## Ti4ZnAl11 (space group P4mm)
DFT-r2SCAN results
heat of formation: -0.42 eV atom⁻¹

## HgMg3S4 (space group R3m)
PET-MAD-S 1.6+D3(BJ) (machine-learned potential) results
heat of formation: -1.35 eV atom⁻¹

## Y3PdNiCuAl3 (space group P-6, hexagonal)
DFT-r2SCAN results
heat of formation: -0.69 eV atom⁻¹

## TiTa2Nb3 (space group P4/mmm, tetragonal)
DFT-PBEsol results
heat of formation: 0.03 eV atom⁻¹

## PbZn2SeTe2 (space group Cm)
AM05 results
remark: doubtful: it includes the strain energy of another functional's geometry
heat of formation: -0.35 eV atom⁻¹

## Ti3Nb2 (space group I4/mmm)
DFT-r2SCAN results
heat of formation: 0.08 eV atom⁻¹

## Cu2Ag6In (space group Immm)
MACE-MPA-0 (machine-learned potential) results
heat of formation: 0.04 eV atom⁻¹

## Ca2Pt6P (space group C2/m, monoclinic)
DFT-r2SCAN results
heat of formation: -0.85 eV atom⁻¹

## ZnSnO2 (space group Pmmn)
PBEsol+D3 results
remark: doubtful: it includes the strain energy of another functional's geometry
heat of formation: -1.15 eV atom⁻¹

## Sc3TiRh4AsTe3 (space group Pm, monoclinic)
r2SCAN+rVV10 results
heat of formation: -0.95 eV atom⁻¹

## Ti4SiC2 (space group Cmcm)
DFT-r2SCAN results
heat of formation: -0.88 eV atom⁻¹

## YBiIrO6 (space group P-31c, trigonal)
DFT-r2SCAN results
heat of formation: -1.71 eV atom⁻¹

## KUAu2Sb2 (space group P-3m1, trigonal)
r2SCAN+rVV10 results
heat of formation: -0.57 eV atom⁻¹

## ordered PbGe0.75Sn0.25 (space group Cm, monoclinic)
MACE-MPA-0 (machine-learned potential) results
remark: doubtful: it relaxed to a cell whose proportions differ from the given one's by over 8%
heat of formation: 0.23 eV atom⁻¹

## zirconium(IV) selenide (space group P-3m1, trigonal)
HSE06+D3 results
heat of formation: -1.54 eV atom⁻¹

## Ti2ZrC (space group C2/m, monoclinic)
revTPSS results
remark: doubtful: it includes the strain energy of another functional's geometry
heat of formation: -0.52 eV atom⁻¹

## YZrB4 (space group Immm)
DFT-r2SCAN results
heat of formation: -0.82 eV atom⁻¹

## Zr4HfVN6 (space group C2/m, monoclinic)
DFT-PBEsol results
heat of formation: -1.46 eV atom⁻¹

## Hg3Mg6SeS5Te3 (space group P31m, trigonal)
DFT-PBEsol results
heat of formation: -0.86 eV atom⁻¹

## Na2CdSi2S6 (space group Cc, monoclinic)
DFT-r2SCAN results
heat of formation: -1.02 eV atom⁻¹

## Ba4Mg5Y (space group P4/mmm, tetragonal)
DFT-HSE06 results
remark: doubtful: it includes the strain energy of another functional's geometry
heat of formation: -0.06 eV atom⁻¹

## β-disilver telluride (space group P21/c, monoclinic)
B3LYP results
heat of formation: -0.18 eV atom⁻¹
experimental value: formation enthalpy = -37.3 kJ/mol

## Hf2GaC (space group P63/mmc)
DFT-PBEsol results
heat of formation: -0.81 eV atom⁻¹

## K3NaN4I2 (space group Cm, monoclinic)
BEEF-vdW results
remark: doubtful: it includes the strain energy of another functional's geometry
heat of formation: -0.68 eV atom⁻¹

## PtCu3Al3 (space group R3m, rhombohedral)
SevenNet-l3i5 (machine-learned potential) results
heat of formation: -0.31 eV atom⁻¹

## BaAl2Si2 (space group P-3m1, trigonal)
DFT-r2SCAN results
heat of formation: -0.34 eV atom⁻¹

## C22H16N6O10Zn (space group P-1, triclinic)
r2SCAN+rVV10 results
heat of formation: -0.23 eV atom⁻¹

## Ti3SbN (space group Cmcm)
DFT-r2SCAN results
heat of formation: -1.11 eV atom⁻¹

## Y2BeAlBO7 (space group P21, monoclinic)
DFT-r2SCAN results
heat of formation: -3.42 eV atom⁻¹

## Li2YSbO (space group P4/mmm)
DFT-r2SCAN results
heat of formation: -1.80 eV atom⁻¹

## NbFe6Ge4Si2 (space group P6/mmm)
DFT-r2SCAN results
remark: doubtful: this method may have relaxed the cell to another structure than the given one
heat of formation: -0.11 eV atom⁻¹

## Sr4Se3 (space group R-3m, rhombohedral)
DFT-PBEsol results
heat of formation: -1.74 eV atom⁻¹